DFT results

Calculations on Mg2Rh4AlSi (P4/mmm) with DFT-r2SCAN (remark: metallic, and in good metals electrons carry most of the heat) yield a Wiedemann–Franz electronic thermal conductivity at 300 K of 220 W/(m K), a bulk/shear modulus ratio of 1.82, a P-wave velocity V_P of 6.38 km/s, a shear wave velocity of 3.59 km/s, an average speed of sound of 4.00 km/s, a Debye temperature θ_D of 500 K and a minimum lattice thermal conductivity κ_min of 1.3 W/(m K).
With r²SCAN+rVV10, we obtain for PaTeI2 (#8) an abs(m_spin) on Pa (SOC) of 0.84 μ_B and a total spin moment (SOC included) of 0.96 μB per formula unit.
With DFT-PBEsol, we obtain for CsIF6 (R-3m) an electron effective mass m* of 2.36 m_0.
Calculations on 1T-NbSe2 (P-3m1) with r²SCAN+rVV10 yield a plasma frequency of 4.14 eV, a √⟨v_F²⟩ of 4.95 ×10⁵ m/s, a product of resistivity and mean free path of 14.9 ×10⁻¹⁶ Ω m², a ħω_p,min of 2.43 eV, a plasma frequency along the direction where it is highest of 4.77 eV and a ρ_0λ along the best axis of 11.6 ×10⁻¹⁶ Ω m². When NbSe2 (P63/mmc) is measured, the plasma energy is 2.71 eV (in the basal plane, from the integrated optical conductivity, on a single crystal).
With DFT-PBEsol, we obtain for La2Ru2Zn (Immm) an atomic volume of 20.7 A^3/atom.
Calculations on the barium copper protactinium sulfide BaCuPaS4 (#11) with DFT-HSE06 yield a calculated min. direct gap of 1.56 eV, a calculated band gap including spin-orbit coupling of 1.35 eV and a calculated lowest direct bandgap including spin-orbit interaction of 1.40 eV.
With HSE06 + SOC, we obtain for holes in pentasodium triphosphate (#15) (remark: The holes are so heavy that they may hop rather than move in bands, which the calculation assumes) a thermopower S with 1e+18 carriers/cm³ at 300 K of 808 μV/K, a thermopower S with 1e+19 carriers/cm³ at 300 K of 610 μV/K, a thermopower S with 1e+20 carriers/cm³ at 300 K of 411 μV/K and a thermopower S with 1e+21 carriers/cm³ at 300 K of 212 μV/K.
Calculations on the strontium molybdenum oxide Sr2Mo2O7 (#160) (j: 0.2, double counting: following, bands: r2scan, kelvin: 600) with r²SCAN+DMFT at 600 K with J = 0.2 eV yield a relative DMFT spectral weight of the magnetic ions at the poorer gap edge (taken as 0 for no gap or a gap set by a wide band) of 0.00 %.
Calculations on a (001)-oriented surface of tantalum vanadium oxide TaVO5 (#85) (terminated by O (out of 5 O) over Ta, 4 O (out of 5 O) and 2 V) with DFT-r2SCAN yield a γ_surf of 0.53 J/m².
With r²SCAN+rVV10 and r²SCAN, we obtain for tetrabromophosphonium tribromide (#62) a dimensionless Fröhlich coupling strength for electrons of 3.83, a stabilisation energy of the electron polaron of 60 meV, a polaron mass for electrons of 4.0 m_0 and a mean energy of the longitudinal polar phonons of 14 meV.
Calculations on monolayer SnSe on 1T-TaS2 with r²SCAN+rVV10 yield an unrelaxed work of separation W_sep of 0.354 J/m², a vertical separation d_z at the interface of 3.159 Å and a work function Φ of the contact of 5.192 eV.
Calculations on Ta2LaO5N (#1) with DFT-r2SCAN yield a number of electrons in occupied 2p states per O atom of 4.9, an occupied O 2p band center relative to the valence band maximum of -3.45 eV, a number of electrons in occupied 2p states per N atom of 4.1 and an occupied N 2p band center relative to the valence band maximum of -1.61 eV.
With DFT-r2SCAN, we obtain for ThFe2Al10 (Cmcm) a compression modulus of 101 GPa.
With r²SCAN + SOC, we obtain for the chromium hafnium nitride CrHfN (#129) an orbital moment per Hf atom (M ∥ c) of -0.004 μ_B.
Calculations on aluminum orthoniobate (#13) with GW (G0W0 from r²SCAN) yield a calculated minimum direct energy gap of 5.127 eV.
Calculations on the magnesium cobalt oxide Mg3CoO6 (#148) with DFT-r2SCAN yield a spin polarization near the Fermi level of -94.80 % and a maximum local spin moment of 1.599 μ_B.